First-principles data

r2SCAN+rVV10 predicts that CrAsF (space group Pc, #7) has a crystal binding energy relative to isolated atoms of 3.77 eV/atom and a density of 4.88 g/cm^3.
AFQMC predicts that SrCaO4 (space group C2/m) has a crystal binding energy relative to isolated atoms of 4.521 eV/atom.
r2SCAN+rVV10 gives CeCI (space group C2/m) a crystal binding energy relative to isolated atoms of 5.54 eV/atom, a density of 5.80 g/cm^3 and a ΔH_f (incl. SOC) of -1.028 eV/atom.
r2SCAN+rVV10 predicts that Na₄CeNp₃Te₈ (space group R3̄m, #166) has a crystal binding energy relative to isolated atoms of 4.12 eV/atom and a density of 6.20 g/cm^3.
r²SCAN gives CaLa₂Y₂ (space group P4/mbm, #127) a crystal binding energy relative to isolated atoms of 3.54 eV/atom and a density of 4.46 g/cm^3.
r²SCAN predicts that CoRu₅Ga₆ (space group Immm, #71) has a crystal binding energy relative to isolated atoms of 4.74 eV/atom and a density of 10.24 g/cm^3.
r2SCAN+rVV10 predicts that KNa₂NpI₆ (space group R3, #146) has a crystal binding energy relative to isolated atoms of 3.14 eV/atom, a density of 4.35 g/cm^3 and a ΔH_f (incl. SOC) of -1.424 eV/atom.
AFQMC gives strontium nitride hydride (space group P3̄m1, #164) a crystal binding energy relative to isolated atoms of 3.272 eV/atom.
r2SCAN+rVV10 gives BaSrAs (space group F4̄3m, #216) a crystal binding energy relative to isolated atoms of 3.48 eV/atom and a density of 4.51 g/cm^3.
r²SCAN gives Ca4Pu3ZrN8 (space group R-3m) a crystal binding energy relative to isolated atoms of 5.41 eV/atom and a density of 7.78 g/cm^3.
r²SCAN predicts that Pa2VF11 (space group C2/c) has a crystal binding energy relative to isolated atoms of 5.78 eV/atom and a density of 5.43 g/cm^3.
In the lab, Sb2Te3 (R-3m) shows a cohesive energy of 2.53 eV per atom (heats of formation) and a formation enthalpy of -59.05 kJ/mol (powder, 298 K, EMF with glycerol electrolyte). In the lab, Sb2Te3 (rhombohedral, R-3m) shows a density of 6.5 g/cm³. r2SCAN+rVV10 predicts that antimony telluride (space group C2/m, #12) has a crystal binding energy relative to isolated atoms of 2.71 eV/atom, a density of 6.26 g/cm^3 and a ΔH_f (incl. SOC) of -0.086 eV/atom.
In the lab, Cs (Im-3m) shows a cohesive energy of 78 kJ/mol. In the lab, Cs (bcc, Im-3m) shows a density of 1.873 g/cm³ (293.2 K). r²SCAN predicts that cesium (space group I4₁/amd, #141) has a crystal binding energy relative to isolated atoms of 0.63 eV/atom and a density of 1.75 g/cm^3.